formula  space group  case  method  remark  result  experiment
a-Fe₀.₅₁Co₀.₃₆Nb₀.₁₃  -  -  r²SCAN  a learned potential made the glass; some cells are partly ordered  harmonic lattice specific heat CV at 500 K 0.392 kJ/(kg K); harmonic lattice specific heat CV at 600 K 0.395 kJ/(kg K)  -
orthorhombic MnThSe₃  Cmcm, no. 63  -  r²SCAN  -  Mn a-axis RMS displacement at 298 K 0.168 Å; root-mean-square displacement of manganese atoms along b at 298 K 0.128 Å; root mean square atomic displacement (Mn, ∥ c, 298 K) 0.101 Å; Th a-axis RMS displacement at 298 K 0.073 Å; root-mean-square displacement of thorium atoms along b at 298 K 0.098 Å; root mean square atomic displacement (Th, ∥ c, 298 K) 0.091 Å  -
monoclinic VSe₄  C2/c, no. 15  -  r²SCAN+rVV10  -  energy offset ΔE to the next same-spin valence band 0.00 eV  -
10H-zinc(II) sulfide  -  In dopant on a Zn site (InZn), 2b position, (x, y, z) = (1/3, 2/3, 0.1), growth chemical potentials giving the defect its lowest E_form  r²SCAN with HSE06 band edges  further charges may be stable  formation energy (EF = Eg/2) 0.15 eV  -
monoclinic Rb₂PbGe₂S₆  C2/c, no. 15  -  r²SCAN+rVV10  -  calculated band gap Eg 2.45 eV  -
monoclinic YAgSe₂  C2/m, no. 12  -1% equibiaxial strain in (010)  r²SCAN  without LO-TO splitting  top zone-centre optical mode 207 cm-1  -
triclinic Bi₂SO₅  P1, no. 1  under 7.5 GPa  r²SCAN  -  average volume per atom 12.9 Å3/atom  -
tetragonal Zn₂GaPN₄  I-4, no. 82  -  AM05  -  average volume per atom 10.6 Å3/atom  -
TiNi2Zn  Fm-3m  -  r²SCAN  -  imaginary part of the interband dielectric function at 3 eV 26; imaginary part of the interband dielectric function at 5 eV 6.0  -
P6₃/mmc AlTi₄N₃(0001) with an Im-3m tungsten(111) overlayer  -  -  r²SCAN+rVV10  -  interface separation energy 4.62 J/m²; closest atomic contact across the interface 2.48 Å; work function of the film minus that of the substrate -0.626 eV  -
triclinic CoAu₃(NH₃)₆(CN)₆·2H₂O  P-1, no. 2  -  r²SCAN  -  r2SCAN-calculated gap in the absence of spin-orbit effects 2.69 eV  -
orthorhombic Y₃Ga₇Al₂  Cmmm, no. 65  -  r²SCAN  -  plasma energy 4.16 eV; root mean square (RMS) electron velocity on the Fermi surface 6.58 ×10⁵ m/s; ρ0λ product 20.3 ×10⁻¹⁶ Ω m²; ħω_p,min 3.32 eV; highest plasma frequency ωp in any direction 4.68 eV; ρ × λ (best axis) 16.8 ×10⁻¹⁶ Ω m²  -
NaMgSb  P4/nmm  -  r²SCAN+rVV10  -  incompressibility 30 GPa  -
trigonal TlAgSbBr₆  P-31c, no. 163  -  r²SCAN+rVV10  -  ⟨V_Bader⟩(Tl) 27.3 Å³; ⟨V_Bader⟩(Ag) 19.2 Å³; ⟨V_Bader⟩(Sb) 19.7 Å³; ⟨V_Bader⟩(Br) 36.9 Å³  -
orthorhombic ScAuGa₂  Cmcm, no. 63  -  r²SCAN  -  second-order elastic constant C44 36.1 GPa; second-order elastic constant C55 69.1 GPa; second-order elastic constant C66 30.0 GPa  -
tetragonal Hf₂MnRh  P4/mmm, no. 123  -  r²SCAN  -  λ at the reflectance dip 630 nm; reflectance R(λ_dip) 50 %  -
orthorhombic TaIrZn₂  Pmmn, no. 59  -  r²SCAN  -  L* value 78; a* (CIELAB colour) -1; CIELAB yellow-blue coordinate b* 7; C* value in CIELAB color space 7  -
tetragonal HfZr₄Cu  P4/mmm, no. 123  -  r²SCAN  -  Fermi-level DOS projected onto Hf 5d orbitals (per eV per Hf atom) 1.19; Fermi-level DOS projected onto Zr 4d orbitals (per eV per Zr atom) 1.08; Fermi-level DOS projected onto Cu 3d orbitals (per eV per Cu atom) 0.11  -
rhombohedral CdGaF₆  R-3, no. 148  -  PET-MAD-S 1.6 (machine-learned potential)  -  wavenumber of the lowest-lying optical phonon at the Brillouin zone centre (negative if imaginary) 111.2 cm-1  -
CsNa2AsSe4  I-42m  -  r²SCAN  -  average volume per atom 32.3 Å3/atom  -
triclinic CsInWO₄BrCl  P-1, no. 2  -  r²SCAN  -  lattice thermal conductivity along the a axis at 300 K from the Boltzmann transport equation with r2SCAN 0.59 W m-1 K-1; κph(300 K) parallel to b from the Peierls–Boltzmann equation at the r²SCAN level 0.60 W m-1 K-1; c-axis phonon thermal conductivity κph at T = 300 K (Boltzmann transport equation, r²SCAN meta-GGA) 0.38 W m-1 K-1; phonon mean free path at 50% cumulative lattice thermal conductivity at 300 K (BTE, r2SCAN) 2.8 nm; directionally averaged lattice thermal conductivity κl at 300 K for a monoisotopic composition (Peierls–Boltzmann equation, r2SCAN) 0.52 W m-1 K-1; τ_4ph⁻¹/τ_tot⁻¹ for heat-carrying modes (r2SCAN-BTE, T = 300 K) 24.5 %  -
monoclinic Zn₃Ge₃P₃SbAs₂  Cm, no. 8  -  vdW-DF-cx  doubtful: it includes the strain energy of another functional's geometry  ΔHf -0.09 eV atom⁻¹  -
beryllium contact on indium arsenide (100)  -  -  r²SCAN  -  specific interfacial energy 1.49 J/m²  -
AlB2PAs2  Imm2  (100) surface, 7.0 Å film  SCAN  -  calculated band gap Eg 0.81 eV  -
monoclinic PbTi₂O₆  C2/m, no. 12  Nb dopant on a Ti site (NbTi)  HSE06  -  transition level ε(0/+) measured from the VBM 2.22 eV; donor ionization energy (0/+) 0.00 eV  -
BiZnO3  R3  at 300 K  r²SCAN  -  frequency at 50% cumulative lattice thermal conductivity 36 cm-1; frequency at 90% cumulative lattice thermal conductivity 137 cm-1  -
VW3  Fm-3m  (100) surface, ending in VW over 2 W  r²SCAN  -  work function φ 3.96 eV  -
orthorhombic PrCo₃P₂  Pmmn, no. 59  -  r²SCAN  -  occupation n_5d per Pr atom 2.6; normalized first moment of the occupied Pr 5d projected density of states about EF -3.09 eV; occupation n_3d per Co atom 7.9; normalized first moment of the occupied Co 3d projected density of states about EF -2.06 eV; occupation n_3p per P atom 3.7; normalized first moment of the occupied P 3p projected density of states about EF -4.78 eV  -
Sr4TeSe3  P2/c  -  r²SCAN+rVV10  -  ⟨V_Bader⟩(Sr) 19.8 Å³; ⟨V_Bader⟩(Te) 49.8 Å³; ⟨V_Bader⟩(Se) 42.4 Å³  -
rock-salt TaC  Fm-3m  -  r²SCAN0  -  average volume per atom 11.0 Å3/atom  volume 11.04 Å³/atom (diffraction)
tetragonal Sr₃ZnIn₂  P4/mmm, no. 123  -  r²SCAN  -  ΔHf -0.41 eV atom⁻¹  -
monoclinic HfZr₂Pd₄As₄  Pm, no. 6  -  r²SCAN  -  DOS at EF with SOC 0.10 per eV per atom  -